Simulation summary

copper tin bromide Cu₂SnBr₆ (R-3, #148), external pressure of 2 GPa | rVV10 (remark: without LO-TO splitting) | top zone-centre optical mode: 209 cm⁻¹
rubidium strontium zinc sulfide Rb₂SrZn₂S₄ (C2/m, #12) | PET-MAD-S 1.6 (machine-learned potential) (remark: without LO-TO splitting) | top zone-centre optical mode: 319 cm⁻¹
K2Zn3Cd5P2As4 (Fmm2) | SevenNet-0 (machine-learned potential) (remark: without LO-TO splitting) | top zone-centre optical mode: 214 cm⁻¹
Ca4PtPd (C2/m) | PET-OMat-S (machine-learned potential) (remark: without LO-TO splitting) | top zone-centre optical mode: 187 cm⁻¹
chalcostibite CuSbS2 (Pnma) | OFR2 (remark: without LO-TO splitting) | top zone-centre optical mode: 340 cm⁻¹; vs experiment: CuSbS2 (orthorhombic chalcostibite, Pnma): highest zone-centre phonon = 332 cm⁻¹ (film, Raman spectroscopy)
potassium silver thallium oxide KAgTl₂O₂ (Cm, #8) | HSE06 (remark: without LO-TO splitting) | top zone-centre optical mode: 372 cm⁻¹
tantalum iron silicide Ta₄Fe₄Si₇ (I4/mmm, #139) | r2SCAN (remark: without LO-TO splitting) | top zone-centre optical mode: 492 cm⁻¹
strontium platinum zirconium oxide Sr₄PtZr₃O₁₂ (P-1, #2) | r2SCAN (remark: without LO-TO splitting) | top zone-centre optical mode: 805 cm⁻¹